{"compound": "potassium metatitanate", "space_group": "Cmcm, #63", "system": "interstitial H atom, at the chemical potential limit most favorable to the defect", "method": "r²SCAN with HSE06 band edges", "midgap formation energy [eV]": 0.85}
{"compound": "Ba2GaZn", "space_group": "Imm2, #44", "method": "HSE06", "formation energy per atom [eV per atom]": -0.24}
{"compound": "Ba2Ir2In", "space_group": "Immm", "method": "r2SCAN", "magnitude of the In quadrupole coupling constant [MHz]": 364, "position of the highest-frequency peak in the indium NQR spectrum [MHz]": 59.8}
{"compound": "FeNbP", "space_group": "F-43m, #216", "method": "PET-OMat-S+D3(BJ) (machine-learned potential)", "remark": "without LO-TO splitting", "highest-frequency Γ mode without LO–TO splitting [cm-1]": 334}
{"compound": "CuMg14Sb", "space_group": "P-6m2, #187", "method": "r2SCAN", "calculated band gap [eV]": 0.00}
{"compound": "BaSr2SiO", "space_group": "P4/mmm", "method": "r²SCAN+rVV10", "solar absorptance αs (opaque) [%]": 64, "T_lum (film thickness 10 nm) [%]": 40, "spectral width of the hyperbolic regime [eV]": 0.00, "mean imaginary part of the interband dielectric function from 800 to 2500 nm": 8.8}
{"compound": "Sr4Te3", "space_group": "R-3m, #166", "method": "r²SCAN+rVV10", "volumetric mass density [g cm⁻³]": 4.24, "cohesion energy [eV per atom]": 3.87}
{"compound": "P42/mnm RuO2(110) on R-3 Mo3Te4(10-11)", "method": "r²SCAN+rVV10", "work of separation W_sep [J/m^2]": 0.872, "shortest interatomic distance across the interface [Å]": 2.02, "contact potential difference [eV]": 0.429}
{"compound": "MnPt2O6", "space_group": "P-31m", "method": "r2SCAN", "electron effective mass [mₑ]": 1.10}
{"compound": "C2H9N11O8", "space_group": "C2/c, #15", "method": "r²SCAN+D3(BJ)", "remark": "without LO-TO splitting", "highest-frequency Γ mode without LO–TO splitting [cm-1]": 3608}
{"compound": "Ga5Ir4Pd", "space_group": "P4/mmm, #123", "method": "r2SCAN", "reflectivity at 450 nm [%]": 41, "reflectivity at 550 nm [%]": 48, "reflectivity at 633 nm [%]": 53, "reflectivity at 650 nm [%]": 54}
{"compound": "Ce3FeInS7", "space_group": "P63", "experimental value": "volume = 22.76 Å³/atom (173 K, diffraction)", "method": "r2SCAN", "cell volume per atom [A^3/atom]": 23.1}
{"compound": "MgZnSn2O6", "space_group": "R3", "method": "MACE-MPA-0 (machine-learned potential)", "lowest zone-center optical phonon frequency (negative if imaginary) [cm-1]": 113.1}
{"compound": "Al2GaHf3NiPd2", "system": "(010)-oriented film, thickness ≈ 12 Å, indexed as {10-10} in the underlying hexagonal cell", "method": "optB88-vdW", "density of states within about 0.2 eV of the Fermi energy [states/eV per atom]": 0.625}
{"compound": "amorphous Si35Mg8.8O11.2N45", "method": "r²SCAN+rVV10", "remark": "a learned potential made the glass; this method failed its lab check; its conductivities tend to be low", "κAF(600 K) [W m⁻¹ K⁻¹]": 1.66}
{"compound": "FLiNaNiO4P", "space_group": "P21/c, #14", "system": "at 300 kelvin", "method": "r²SCAN+U", "percentage ratio of third-order to harmonic forces under classical thermal sampling": 15, "4ph percentage of the scattering rate of heat-carrying modes": 18, "percentage contribution of tunneling to thermal conductivity": 25}